Calculated properties

* rock-salt BaSe (space group Fm-3m): LAK (remark: without LO-TO splitting) top optical phonon 106 cm-1; vs lab value: highest zone-centre phonon = 100 cm⁻¹ (infrared reflection TO mode)
* Y2CuO4 (space group No. 64): r2SCAN+U volume 13 Å³/atom